Hf-site Mo in a-La18.18Hf18.18O63.64 (at.%) was studied in HSE06 hybrid DFT (remark: this method failed its lab check; a learned potential made the glass), where its standard deviation over sites of the transition level above valence band (+2/+1) equals 0.19 eV, its standard deviation over sites of the transition level above valence band (+1/0) equals 0.28 eV and its standard deviation over sites of the transition level above valence band (0/-1) equals 0.29 eV.
Ca3La2 in R-3m (at 4 GPa) was studied in r2SCAN meta-GGA, where its lowest optical phonon at the zone centre (negative if imaginary) equals 22.22 cm⁻¹.
Dy on Sc's site in ScWN3 in P21/m (in equilibrium with the phases into which the crystal would decompose) was studied in r2SCAN with HSE06 band edges, where its formation energy with Fermi level in mid gap equals 0.25 eV.
LiSr3RuO6 in R-3c, No. 167 was studied in r2SCAN meta-GGA (remark: without LO-TO splitting), where its highest zone-center phonon equals 679 cm⁻¹.
W2RhPt in Cmmm, No. 65 was studied in r2SCAN meta-GGA, where its permittivity at 633 nm (ε1) equals 0.95 and its permittivity at 633 nm (ε2) equals 36.
Within r2SCAN+rVV10, a (0 1 0)-oriented AgCdAlTe3 surface in Cm, No. 8 (AgCdAlTe3 termination above AgCdAlTe3, from the bulk band edges) is found to have a surface ionization energy of 5.02 eV.
Within r2SCAN+rVV10, Ba2IrInN in P4/mmm, No. 123 is found to have a resistivity times mean free path along worst axis of 26.0 ×10⁻¹⁶ Ω m².
Within r2SCAN+D3(BJ), rhombohedral S in R-3, No. 148 (pressure: 2 GPa) is found to have a lowest optical phonon at the zone centre (negative if imaginary) of 115.3 cm⁻¹.
Within r2SCAN+rVV10, Th5GeSe4 in Immm is found to have a colour CIELAB (L*) of 69, a colour CIELAB (a*) of 13, a colour CIELAB (b*) of 15 and a colour CIELAB (C*) of 19.
Within r2SCAN meta-GGA, Mo4ZnGaC2 in P-6m2, No. 187 is found to have a colour CIELAB (L*) of 74, a colour CIELAB (a*) of 2, a colour CIELAB (b*) of 0.00 and a colour CIELAB (C*) of 2.
Within r2SCAN+rVV10 with HSE06 band edges, Fd-3m MgSc2S4(110) on P-3m1 Mg3Nb6O11(11-20) is found to have a valence offset (film less substrate) of -2.20 eV and a conduction offset (film less substrate) of -0.78 eV.
Within r2SCAN+rVV10, a (11-20)-oriented Nb5Ge3C surface in P63/mcm, No. 193 is found to have a work function of 4.57 eV.
Within r2SCAN+rVV10, KNa3Tl2I6 in C2/m, No. 12 is found to have a nearest neighbours (Na–I) of 3.21 Å, a nearest neighbours (K–I) of 3.46 Å and a nearest neighbours (Tl–I) of 3.47 Å.
Within r2SCAN meta-GGA, a (0 1 0)-oriented Y5Ge6 surface in Cmmm, No. 65 (Y termination above Ge) is found to have a mean surface energy of 0.84 J/m² and a mean tensile surface stress averaged over directions of 1.5 N/m.
Within r2SCAN meta-GGA, MgHgTe2 in I-42d, No. 122 is found to have a refractive indices for light polarised (across c) of 2.754 and a refractive indices for light polarised (along c) of 2.776.
Sc3Bi2Se in Immm, No. 71 was studied in the RPA on the rivals' mixture (on r2SCAN's orbitals), where its energy above the rivals' mixture by the RPA equals 54 meV per atom.
Sr2PdCu in R3m, No. 160 (biaxial ε_∥ = -2%, (11-20) plane) was studied in r2SCAN+SOC, where its volume equals 31.4 Å³ per atom.
ZnGaON in Pmc21, No. 26 (calculated at 600 K) was studied in r2SCAN meta-GGA, where its median free path (heat carriers) equals 100 nm, its median speed (heat carriers) equals 3.3 km/s and its median lifetime (heat carriers) equals 22 ps.
Mg2GeO4 in Pnma was studied in r2SCAN meta-GGA, where its electronic permittivity equals 3.00, its ionic permittivity equals 4.49, its refractive index equals 1.73, its birefringence equals 0.073, its reflectance below the gap equals 0.072 and its electronic polarisability equals 7.27 Å³ per formula unit. In the lab, it shows a refractive index of 1.765 (powder, at 589 nm, greatest principal value, grain immersion in white light).
Within r2SCAN meta-GGA, a (1 0 1)-oriented GdMn4Al8 surface in I4/mmm, No. 139 (a half-occupied layer of Al termination above Al and Mn2Al2) is found to have a work function of 4.29 eV.
Within r2SCAN meta-GGA, HfCu2Au2 in R-3m, No. 166 is found to have a field gradient's asymmetry (Hf) of 0.00, a field gradient Vzz (Cu) of -0.47 ×10²¹ V/m² and a field gradient's asymmetry (Cu) of 0.00.
a (1 1 0)-oriented MnCo4 surface in I4/m, No. 87 (3.9 Å thick) was studied in r2SCAN+SOC (remark: doubtful), where its work function equals 4.70 eV.
Within r2SCAN+rVV10 shifted to the HSE06 gap, RbLi2SeCl in I4mm, No. 107 is found to have a refractive index at 589 nm (across c) of 1.86 and a refractive index at 589 nm (along c) of 1.87.
Ni8RuSe8 in Fm-3m was studied in r2SCAN meta-GGA (remark: metallic, and in good metals electrons carry most of the heat), where its bulk over shear modulus equals 2.23, its longitudinal sound speed equals 5.12 km/s, its transverse sound speed equals 2.71 km/s, its mean sound speed equals 3.03 km/s, its Debye temperature equals 353 K and its minimum lattice thermal conductivity equals 0.90 W/(m K).